Simulation summary

orthorhombic palladium diselenide
functional: r2SCAN+rVV10
ρ: 6.67 g/cm^3
energy relative to competing phases: 8 meV/atom
atomisation energy per atom: 3.58 eV per atom
N(EF): 0.04 per eV per atom
experiment: density 6.77 g/cm³ (distorted pyrite-type orthorhombic)

C16H12CdN6S4 [P21/c]
functional: r2SCAN + SOC
r²SCAN bandgap including SOC: 1.39 eV

Ta28.57O71.43 glass (at.%), I_O defect, average over defect sites, Fermi energy at Ev, elemental references crystalline I2 and isolated O2 molecules
functional: DFT-r2SCAN
remark: the same calculation in HSE06 failed its lab check; a learned potential made the glass
formation energy of the +1 charge state: 2.34 eV
formation energy of the 0 charge state: 5.86 eV
formation energy of the -1 charge state: 9.36 eV

Zr6C2O3N [C2/m, no. 12]
functional: DFT-r2SCAN
shear modulus: 113 GPa
E-modulus: 289 GPa
Poisson ratio: 0.27
ρ: 7.02 g/cm^3
modulus of hydrostatic compression: 213 GPa
elastic anisotropy (universal index): 0.35

cristobalite-type BAsO4 [I-4], Fe on As's site
functional: r2SCAN with HSE06 band edges
remark: further charges may be stable
300 K emission peak width (FWHM) for capture of a CBM electron by the 0 charge state: 0.79 eV

AuVTi2C [P4/mmm, no. 123]
functional: DFT-r2SCAN
N(EF): 0.47 per eV per atom

C-type yttrium(III) oxide, H_i-v_Y pair
functional: DFT-r2SCAN
remark: the host may rearrange around v_Y–H_i(+1)
metastable charge-state transition level (+/0) referenced to the VBM: 0.85 eV

C5H5BrN2 [P21/c]
functional: r2SCAN+rVV10
average atomic basin volume of carbon from Bader analysis: 9.6 Å^3
average atomic basin volume of hydrogen from Bader analysis: 5.1 Å^3
average atomic basin volume of nitrogen from Bader analysis: 16.6 Å^3
average atomic basin volume of bromine from Bader analysis: 33.4 Å^3

Cu5Ba2Si4 [C2/m, no. 12]
functional: DFT-r2SCAN
bare conduction-electron plasma energy Ep: 3.21 eV
minimum Drude plasma frequency over polarization directions: 2.71 eV
energy of the lowest-lying plasmon: 12.28 eV
solar absorptance αs (opaque): 50 %
visible light transmittance of a 10 nm film: 31 %
spectral width of the indefinite-permittivity range: 0.00 eV

C8H22N2O7 [P21, no. 4]
functional: r2SCAN+rVV10
splitting of the top two valence bands: 0.00 eV

Al3AgAs2Te2 [P-4m2, no. 115], (100) plane strained biaxially by -1.6%
functional: DFT-PBEsol
strain energy per atom: 4.669 meV/atom
average in-plane stress (tensile positive): -1.789 GPa

Cu5MnSb [P4/mmm, no. 123]
functional: DFT-PBEsol
density of states N(E) averaged over approximately EF ± 0.2 eV: 0.455 states/eV per atom
spin polarization near EF: -23.42 %
highest spin magnetic moment among all atomic sites: 3.563 μB
MAE per atom (> 0 for easy axis): 0.017 meV/atom
K_MCA (> 0 for an easy axis): 0.193 MJ/m³
orbital contribution to the magnetic moment of the most magnetic element: 0.006 μB

CaO [P63/mmc]
functional: G0W0@r2SCAN
calculated minimum direct band gap (G0W0+SOC): 5.26 eV
calculated difference between the direct and fundamental band gaps (G0W0+SOC): 0.00 eV

Al2MgTe2Se2 [C2, no. 5]
functional: r2SCAN+rVV10 and r2SCAN
stiffness coefficient c46: -0.3 GPa

(001) Cu2Li2TeO6 surface [C2/m, no. 12], outermost layer half a plane of Li, subsurface 2 O, pattern: 1 of 2 that end so, from the bulk band edges
functional: DFT-HSE06
valence band maximum below the vacuum level: 5.59 eV

cubic InP(110) on rhombohedral NdAlO3(11-20)
functional: r2SCAN+rVV10 with HSE06 band edges
remark: 4f levels left out
valence band step from NdAlO3 to InP: 2.71 eV
conduction band step from NdAlO3 to InP: -1.58 eV

C5H5Cl2CuNO [P21/c, no. 14]
functional: r2SCAN+rVV10
stiffness coefficient c44: 6.5 GPa
stiffness coefficient c55: 10.4 GPa
stiffness coefficient c66: 11.9 GPa
stiffness coefficient c15: -5.5 GPa
stiffness coefficient c25: -5.4 GPa
stiffness coefficient c35: 0.0 GPa

hexagonal Co(0001)/fcc Ni(111)
functional: r2SCAN+rVV10
interface separation energy: 5.05 J m⁻²
shortest interatomic distance across the interface: 2.46 Å
Φ(Co) − Φ(Ni): 0.140 eV

BaCaPH [P63mc]
functional: HLE17
remark: doubtful
harmonic mean of the directional hole effective masses: 2.413 m_e

In0.8125Al0.1875As/InAs0.1875P0.8125 heterostructure (substrate: InP(001))
functional: HSE06 + SOC
conduction band step from In0.8125Al0.1875As to InAs0.1875P0.8125: 0.112 eV
valence band step from InAs0.1875P0.8125 to In0.8125Al0.1875As: 0.304 eV
calculated energy gap of In0.8125Al0.1875As: 0.751 eV
calculated energy gap of InAs0.1875P0.8125: 1.166 eV

AlB2-type yttrium diboride
functional: DFT-r2SCAN
formation energy per atom: -0.63 eV per atom

Ga8PtLa2 [P4/mmm, no. 123]
functional: DFT-r2SCAN
interband imaginary permittivity ε″ at 3 eV: 9.3
interband imaginary permittivity ε″ at 5 eV: 8.3

ZnCa2O3 [Cmc21, no. 36]
functional: DFT-r2SCAN
shear modulus: 32 GPa
E-modulus: 88 GPa

AuAg7 [Fm-3m], neutral O interstitial, 32-atom cell, Au-rich
functional: DFT-PBEsol
remark: doubtful
energy of formation: 0.99 eV

BeGeN2 [I-42d, no. 122], Be_Ge defect
functional: DD-RSH-CAM
charge-state transition level (-/2-) referenced to the VBM: 2.01 eV
charge-state transition level (-/2-) under the CBM: 3.12 eV

anatase-type SnO2 [I41/amd]
functional: DFT-PBEsol
Γ-point frequency of the computational cell's topmost phonon branch: 720.5 cm⁻¹

C16H4Cl4N4 [P-1, no. 2], (001) plane strained biaxially by +0.5%
functional: HSE06+D3(BJ)
V/N: 12.8 Å^3/atom
experiment: unstrained C16H4Cl4N4 (P-1): volume 12.89 Å³/atom (296 K, diffraction)

Pt4LaP6 [C2/c, no. 15]
functional: DFT-r2SCAN
calculated band gap with SOC: 0.00 eV

Pt8Pd2CoMn [I4mm, no. 107]
functional: DFT-HSE06
total magnetic moment per atom: 0.43 μB per atom

Ga2SrSi2O8 feldspar
functional: DFT-r2SCAN
bulk modulus B0: 84 GPa

Ca2MgSbN [P4/mmm]
functional: DFT-r2SCAN
remark: has imaginary modes; without LO-TO splitting
highest Γ-point phonon frequency: 443 cm⁻¹

Hf3FeAl12 [P4/mmm]
functional: DFT-r2SCAN
shear modulus: 75.7 GPa
E-modulus: 185 GPa
Poisson ratio: 0.22
ρ: 5.91 g/cm^3
modulus of hydrostatic compression: 112 GPa
elastic anisotropy (universal index): 0.11